{"compound": "beryllium zinc selenide BeZn₄Se₅", "space_group": "R3m", "method": "HSE06", "computed band gap [eV]": 2.76}
{"compound": "TlHgCl3", "space_group": "Pnma", "system": "on the r2SCAN+rVV10 structure", "method": "B3LYP", "remark": "it relaxed far from the starting structure", "computed band gap [eV]": 3.81, "measured": "band gap 2.74 eV (single crystal, 292 K, optical absorption edge)"}
{"compound": "holmium indium telluride Ho₅InTe₄", "space_group": "I4/m", "method": "r2SCAN+rVV10", "remark": "4f levels left out", "computed band gap [eV]": 0.00}
{"compound": "Ca₄SSe₃", "space_group": "P4/mmm", "system": "in the unit cell of Sr₄SSe₃", "method": "HSEsol", "computed band gap [eV]": 3.31}
{"compound": "strontium magnesium rhodium oxide Sr₄MgRh₃O₁₂", "space_group": "Im-3m", "method": "r2SCAN", "computed band gap [eV]": 0.00}
{"compound": "Ti3Os4Ge", "space_group": "Im-3m", "method": "PBEsol", "computed band gap [eV]": 0.00}
{"compound": "low-temperature monoclinic BaBiO₃", "space_group": "P2₁/c", "method": "GW (G₀W₀@r2SCAN)", "computed band gap [eV]": 0.77}
{"compound": "B₂BaFe₂O₇", "space_group": "R32", "method": "HSE06", "computed band gap [eV]": 4.60}
{"compound": "LuInB2O6", "space_group": "R-3", "method": "DD-RSH-CAM", "computed band gap [eV]": 7.47}
{"compound": "intermetallic Au₇Zn₂Al₂", "space_group": "Imm2", "method": "r2SCAN", "computed band gap [eV]": 0.00}
{"compound": "Li2YAlSe2S2", "space_group": "C2", "method": "r2SCAN0", "computed band gap [eV]": 4.73}
{"compound": "mercury molybdenum oxide HgMoO₄", "space_group": "C2/c", "system": "+2.4% [100] uniaxial strain", "method": "LDA", "computed band gap [eV]": 1.99}
{"compound": "C8H7CoN3O2S2", "space_group": "P-1", "method": "r2SCAN+rVV10", "computed band gap [eV]": 1.30}
{"compound": "MnIn2GeO6", "space_group": "R3", "method": "r2SCAN+U", "computed band gap [eV]": 1.13}
{"compound": "GdLiP₂S₆", "space_group": "P-1", "method": "HSE06", "computed band gap [eV]": 3.26}
{"compound": "Ga4Te5Se", "space_group": "P1", "method": "HSE06", "computed band gap [eV]": 1.57}
{"compound": "indium iron fluoride InFeF₆", "space_group": "P-1", "system": "-0.5% [11-20] uniaxial strain", "method": "HSE06", "computed band gap [eV]": 5.11}
{"compound": "copper nickel manganese selenide CuNiMn₄Se₈", "space_group": "F-43m", "method": "HSE06", "computed band gap [eV]": 0.00}
{"compound": "lanthanum iridium gold arsenide La₂Ir₃AuAs₄", "space_group": "P-4m2", "method": "r2SCAN", "computed band gap [eV]": 0.00}
{"compound": "Al₄B₁₄Ba₆O₃₃", "space_group": "P-1", "system": "using the r²SCAN-relaxed structure", "method": "HSE06", "computed band gap [eV]": 6.29}
{"compound": "potassium zinc indium fluoride KZnInF₆", "space_group": "P-31c", "method": "r2SCAN", "computed band gap [eV]": 5.06}
{"compound": "NbP2Se7", "space_group": "Pbam", "method": "r2SCAN+rVV10", "computed band gap [eV]": 0.82}
{"compound": "Mg3HgPo4", "space_group": "P-43m", "method": "HSE06", "computed band gap [eV]": 0.89}
{"compound": "intermetallic CaPdAg₄", "space_group": "F-43m", "system": "+1% biaxial strain parallel to (111), zero out-of-plane strain", "method": "SCAN+rVV10", "computed band gap [eV]": 0.00}
{"compound": "HgZn4SSe4", "space_group": "R3m", "method": "r2SCAN", "computed band gap [eV]": 0.69}
{"compound": "AsP₄Y₅", "space_group": "Immm", "method": "HSE06", "computed band gap [eV]": 0.00}
{"compound": "Cd₄SSe₃", "space_group": "Pmn2₁", "method": "HSE06", "computed band gap [eV]": 1.72}
{"compound": "palladium selenide Pd₇Se₄", "space_group": "P2₁2₁2", "method": "r2SCAN", "computed band gap [eV]": 0.00}
{"compound": "cobalt ruthenium antimonide CoRu₂Sb", "space_group": "Fm-3m", "method": "r2SCAN", "computed band gap [eV]": 0.00}
{"compound": "rubidium nickel rhodium chloride RbNiRhCl₆", "space_group": "P312", "method": "HSE06", "computed band gap [eV]": 3.59}
{"compound": "CdCsCuSSe", "space_group": "C2/m", "method": "DSH", "computed band gap [eV]": 3.85}
{"compound": "rubidium potassium tin bromide Rb₂KSnBr₅", "space_group": "Cmc2₁", "method": "r2SCAN+rVV10", "computed band gap [eV]": 2.40}